{"compound": "AuCo3Sc4", "space_group": "P4/mmm", "method": "r2SCAN meta-GGA", "bulk elastic modulus [GPa]": 104}
{"compound": "melt-quenched amorphous hafnium aluminum oxide (Hf0.83Al0.17O1.915)", "method": "r2SCAN+rVV10", "remark": "a learned potential made the glass", "Cahill-Pohl lower limit to the thermal conductivity at 300 K [W/(m K)]": 1.0, "glass-limit thermal conductivity from Cahill's formula for T ≫ ΘD [W/(m K)]": 1.1, "compressional wave velocity [km/s]": 5.25, "transverse sound velocity vt [km/s]": 2.71}
{"compound": "GaMo5Nb6", "space_group": "Immm", "method": "r2SCAN meta-GGA", "Nb 4d PDOS per atom integrated over occupied states": 4.2, "niobium 4d band centre (filled states only, Fermi level at zero) [eV]": -2.23, "Mo 4d PDOS per atom integrated over occupied states": 5.3, "molybdenum 4d band centre (filled states only, Fermi level at zero) [eV]": -2.10, "Ga 4s PDOS per atom integrated over occupied states": 1.1, "gallium 4s band centre (filled states only, Fermi level at zero) [eV]": -7.19}
{"compound": "Ti3SiC2", "space_group": "P63/mmc", "method": "r2SCAN meta-GGA", "P-wave velocity [km/s]": 9.30, "vT [km/s]": 5.72, "measured": "longitudinal speed of sound = 9.19 km/s (at room temperature, by resonant ultrasound spectroscopy, on a polycrystal), transverse speed of sound = 5.61 km/s (polycrystal)"}